Within DFT (r2SCAN), Ca3Y3Si4 (Amm2) is found to have an energy above hull of 60 meV/atom, a cohesive energy of 4.38 eV/atom, a states at Fermi level of 0.45 per eV per atom, an unenhanced Sommerfeld coefficient of 10.6 mJ/(mol K²) and a density of 3.36 g/cm³. Within DFT (PBEsol), gray As is found to have a lowest optical phonon at the zone centre (negative if imaginary) of 157.8 cm⁻¹, a mean linear thermal expansion coefficient at 300 K of 11.37 10⁻⁶/K, a thermal expansion coefficient across the c axis at 300 K of 5.986 10⁻⁶/K, a thermal expansion coefficient along the c axis at 300 K of 22.13 10⁻⁶/K, a mean Grüneisen parameter at 300 K of 0.951 and a heat capacity at constant pressure at 300 K of 24.01 J/(mol K). Experimentally, it has a linear thermal expansion coefficient of 15.5 10⁻⁶/K (300 K), a linear thermal expansion coefficient of 1.2 10⁻⁶/K (in the basal plane, 298 K), a linear thermal expansion coefficient of 44.3 10⁻⁶/K (powder, along c, 301 to 473 K, X-ray diffraction), a Grüneisen parameter of 1.44 (298 K) and a heat capacity of 24.8 J/(mol K) (273 to 373 K, mean over 0-100 C). BaMgAu4Sn2 (No. 166) was studied in DFT (r2SCAN), where its energy above hull equals 84 meV/atom, its cohesive energy equals 3.49 eV/atom, its states at Fermi level equals 0.32 per eV per atom, its unenhanced Sommerfeld coefficient equals 6.00 mJ/(mol K²), its density equals 10.46 g/cm³ and its formation energy with spin-orbit coupling equals -0.492 eV/atom. Within r²SCAN+rVV10, Ag3RuCl7 (No. 8) is found to have an energy above hull of 50 meV/atom, a cohesive energy of 2.99 eV/atom, a states at Fermi level of 0.12 per eV per atom, an unenhanced Sommerfeld coefficient of 3.2 mJ/(mol K²) and a density of 4.55 g/cm³. NdCu2Ge2 (No. 139) was studied in DFT (r2SCAN), where its energy above hull equals 0.0 meV/atom, its states at Fermi level equals 0.24 per eV per atom, its unenhanced Sommerfeld coefficient equals 2.85 mJ/(mol K²) and its density equals 7.94 g/cm³. LaZnSbO (P4/nmm) was studied in DFT (r2SCAN), where its isochoric heat capacity (50 K) equals 34.8 J/(mol K), its isochoric heat capacity (100 K) equals 63.6 J/(mol K), its isochoric heat capacity (200 K) equals 85.6 J/(mol K), its isochoric heat capacity (298 K) equals 92.4 J/(mol K), its isochoric heat capacity (600 K) equals 97.6 J/(mol K) and its isochoric heat capacity (1000 K) equals 99.2 J/(mol K). Within DFT (r2SCAN), BaMg2Pt2 (No. 139) is found to have an energy above hull of 0.0 meV/atom, a cohesive energy of 4.19 eV/atom, a states at Fermi level of 0.35 per eV per atom, an unenhanced Sommerfeld coefficient of 4.15 mJ/(mol K²), a density of 8.41 g/cm³ and a formation energy with spin-orbit coupling of -0.786 eV/atom. Within DFT (r2SCAN), BaSr2Al (P4/mmm) is found to have an energy above hull of 77 meV/atom, a cohesive energy of 2.37 eV/atom, a states at Fermi level of 0.63 per eV per atom, an unenhanced Sommerfeld coefficient of 5.92 mJ/(mol K²) and a density of 3.13 g/cm³. Within DFT (PBEsol), SnGeSi2O8 (No. 12) is found to have a lowest optical phonon at the zone centre (negative if imaginary) of 149.9 cm⁻¹, a mean electronic relative permittivity of 3.984, a mean linear thermal expansion coefficient at 300 K of 4.696 10⁻⁶/K, a mean Grüneisen parameter at 300 K of 1.178, a heat capacity at constant pressure at 300 K of 198.1 J/(mol K) and an entropy at 298.15 K of 150.1 J/(mol K). Within DFT (r2SCAN), a-W79N21 (remark: a learned potential made the glass; some cells are partly ordered) is found to have a states at Fermi level of 0.52 per eV per atom and a bare Sommerfeld coefficient of 1.4 ×10⁻⁴ k_B/K per atom. Within PBEsol+DMFT, Nd2Co2Al (No. 71) (pressure: 10 GPa) is found to have an electronic heat capacity coefficient γ of 11.015 mJ/(mol K²). CuMg6ZnO8 (No. 123) was studied in DFT (r2SCAN), where its energy above hull equals 30 meV/atom, its cohesive energy equals 4.90 eV/atom, its states at Fermi level equals 0.06 per eV per atom, its unenhanced Sommerfeld coefficient equals 2.2 mJ/(mol K²) and its density equals 4.47 g/cm³.